Computed values

Q: What does r²SCAN give for chalcopyrite CdSnP2 (space group I-42d)?
A: The unit-cell edge length a is 5.933 Å, the unit-cell parameter c is 11.60 Å, the volumetric mass density is 4.769 g/cm^3 and the mean NN distance is 2.536 Å.
In experiments on CdSnP2 (I-42d), a = 5.9, c = 11.513 Å (X-ray diffraction) and the density is 4.85 g/cm³ (chalcopyrite, 298 K, X-ray).

Q: What does r²SCAN give for intermetallic ScAu3Al (space group C2/m)?
A: The absorption cross section per particle volume (C_abs/V) for a small sphere immersed in water, 400 to 700 nm is 16 μm²/μm³ and the absorption cross section per particle volume (C_abs/V) for a small sphere immersed in water, 700 to 1350 nm is 4.7 μm²/μm³.

Q: What does r²SCAN give for intermetallic Y3Co2Pd (space group P4/mmm)?
A: The electric field gradient (EFG) Vzz at cobalt nuclei is 0.71 ×10²¹ V/m², the Co-site field-gradient asymmetry parameter is 0.00, the unsigned quadrupole coupling constant (QCC) of Co is 7.23 MHz, the highest nuclear quadrupole resonance frequency of cobalt is 1.55 MHz, the electric field gradient (EFG) Vzz at palladium nuclei is -4.40 ×10²¹ V/m² and the Pd-site field-gradient asymmetry parameter is 0.00.

Task: estimate the r2SCAN+rVV10 result for Y2ZrSe5 (yttrium zirconium selenide) (space group Cmcm).
Answer: E_f -1.84 eV/atom

Q: What does r2SCAN with HSE06 band edges give for a vacancy on the Hf sublattice in Ru2HfSi (ruthenium hafnium silicide) (space group Fm-3m) (at the chemical potential limit most favorable to the defect) (remark: further charges may be stable)?
A: The charge-state -4 formation energy (EF at the VB maximum) is 1.90 eV.

Task: estimate the r²SCAN result for Ir-193 Mossbauer data on intermetallic ScHfIrPd (space group F-43m).
Answer: Ir Mössbauer isomer shift with respect to iridium metal 2.14 mm/s and QS(Ir) 0.00 mm/s

Q: What does r²SCAN give for intermetallic V2Fe3Zn2 (space group Cmmm)?
A: The average V Bader charge is 0.85 e, the average Fe Bader charge is -0.51 e and the average Zn Bader charge is -0.08 e.

Task: estimate the PET-OMat-S (machine-learned potential) result for intermetallic BaPt3(10-10) (space group R-3m) (film thickness 7.9 Å).
Answer: surface energy σ 1.28 J/m2

Q: What does HSE06 give for KPbCoCl5 (potassium lead cobalt chloride) (space group C2/c)?
A: The calculated direct band gap is 4.03 eV and the calculated Eg^SOC is 3.89 eV.

Task: estimate the HSE06 with spin–orbit coupling result for positive charge carriers (holes) in hexagonal Na3Sb (space group P6_3/mmc).
Answer: largest ratio of power factor to scattering time at 300 K 7.4 ×10¹⁰ W/(m K² s), largest ratio of power factor to scattering time at 600 K 22 ×10¹⁰ W/(m K² s) and largest ratio of power factor to scattering time at 900 K 38 ×10¹⁰ W/(m K² s)

Q: What does r2SCAN with HSE06 band edges give for Se on the S site in Cu2SiSeS2 (space group Imm2) (at the chemical potential limit most favorable to the defect)?
A: The charge-state 0 formation energy (EF at the VB maximum) is 0.12 eV.

Q: What does r²SCAN give for intermetallic AgZn3Al4 (space group C2/m)?
A: The Ag 4d electron count per atom (filled states) is 9.8, the Ag 4d-band center vs. EF (occupied states) is -5.68 eV, the Zn 3d electron count per atom (filled states) is 10, the Zn 3d-band center vs. EF (occupied states) is -7.98 eV, the Al 3p electron count per atom (filled states) is 2.5 and the Al 3p-band center vs. EF (occupied states) is -4.49 eV.

Q: What does r2SCAN+rVV10 with HSE06 band edges give for copper vanadium selenide (100) on a lanthanum fluorosulfide (001) substrate?
A: The valence band offset of the film with respect to the substrate is 1.36 eV and the conduction band offset of the film with respect to the substrate is 0.699 eV.

Q: What does r²SCAN give for NiBi2 on 4H-SiC(000-1)?
A: The interface energy per unit area is 1.07 J/m2.

Task: estimate the r²SCAN result for InAl2P3 (indium aluminum phosphide) (space group Cc).
Answer: atomic volume 22.1 Å³/atom

Q: What does r²SCAN give for SmVO4 (samarium vanadium oxide) (space group I4_1/amd)?
A: The single-crystal elastic constant C11 is 243 GPa, the single-crystal elastic constant C12 is 43.3 GPa, the single-crystal elastic constant C13 is 84.7 GPa, the single-crystal elastic constant C33 is 318 GPa, the single-crystal elastic constant C44 is 44.8 GPa and the single-crystal elastic constant C66 is 12.6 GPa.